Q: What does r2SCAN meta-GGA give for Bi$_{2}$K$_{3}$O$_{2}$F$_{5}$ (space group No. 63) (no spin)?
A: The V/N is 17 Å^3/atom.

In experiments on unstrained V (Im-3m), the resistivity is 20 μΩ cm (293 K), the resistivity is 19.7 μΩ cm (polycrystal, 293 K, handbook value) and the electron–phonon coupling constant is 0.6 (empirical, from tunnelling or Tc measurements).
Task: estimate the r2SCAN meta-GGA result for bcc V (+1.5% uniaxial strain along [001]) (remark: doubtful).
Answer: basal-plane resistivity due to electron-phonon scattering at room temperature 30.32 micro-ohm cm, c-axis resistivity due to electron-phonon scattering at room temperature 30.84 micro-ohm cm, λ$_{ep}$ 1.900 and conduction-electron mean free path at room temperature 1.340 nm